Within HSE06@PBE, a two-dimensional crystal of AgP2BiSe6 (both in-plane lattice constants changed by +1.5%) is found to have a theoretical direct gap Eg,dir of 2.379 eV.
KSnSb [P63mc, hexagonal] was studied in DFT-r2SCAN, where its r2SCAN electronic dielectric constant equals 9.81.
Within PET-OMAD-S (machine-learned potential), hexagonal La2O2S (remark: without LO-TO splitting) is found to have a top zone-centre optical mode of 328 cm^-1.
Within r2SCAN+rVV10, Rb2(N3)I [I4/mmm] is found to have an enthalpy of formation of -0.7 eV atom⁻¹.
Within MACE-MPA-0 (machine-learned potential), BaScGeSi [Amm2, orthorhombic] is found to have a cell volume per atom of 27 Å³/atom.
A two-dimensional crystal of NbS2 (double layer, 180° relative rotation, S facing a hollow of the other layer) was studied in PBE+D3(BJ), where its electronic DOS in a window of about ±0.2 eV centered on the Fermi energy equals 0.830 states/eV per atom and its bilayer E_bind per unit area equals 0.567 J/m².
CsReO3S [Pnma, orthorhombic] was studied in DFT-r2SCAN, where its theoretical band gap equals 3.1 eV.
Within DFT-r2SCAN, NiCr2Se3S [Cm, monoclinic] is found to have a net spin moment of 0.0 Bohr magnetons per atom.
In experiments on AgIn2 (C16, I4/mcm), the band gap is 0 eV (a metal, no gap). AgIn2 [P-3m1, trigonal] was studied in DFT-PBEsol, where its theoretical band gap equals 0.0 eV.
Within r2SCAN+U, LiMnMo2O8 [P1, triclinic] is found to have a largest site-resolved magnetic moment of 3.37 Bohr magnetons, a magnetization of 0.00 T and an energetic preference for ferromagnetism over the lowest-lying alternative ordering of -1 meV per magnetic atom.
elpasolite Rb2NaAlF6 [Fm-3m, cubic] was studied in DFT-r2SCAN, where its mass per unit volume equals 3.93 g/cm³ and its cohesive energy (E_coh) equals 4.60 eV atom⁻¹.
Y4BiSbS3 [P-6m2, hexagonal] was studied in DFT-PBEsol, where its cell volume per atom equals 27 Å³/atom.
Experimentally, TlMo3Se3 (P63/m) has a band gap of 0 eV (a metal, no gap). TlMo3Se3 [P63/m, hexagonal] was studied in DFT-r2SCAN, where its theoretical band gap equals 0.0 eV.
KScP2O7 [R3m, rhombohedral] was studied in DFT-r2SCAN, where its net spin moment equals 0.0 Bohr magnetons per atom.
PdAu2Ga6 [I4/mmm] was studied in DFT-r2SCAN, where its bulk modulus K equals 84 GPa.
Within DFT-r2SCAN, Ni2HgIn9 [P6/mmm, hexagonal] is found to have a solar absorptance of a flat surface of 32 %, a negative of the ratio of the real to the imaginary part of the permittivity at 633 nm of 0.48, a R at 633 nm of 71 %, a visible light transmittance of a film 10 nm thick of 14 %, a difference in reflectivity between polarization directions at a wavelength of 633 nm of 8 points and a mean interband contribution to Im ε between 800 and 2500 nm of 50.6.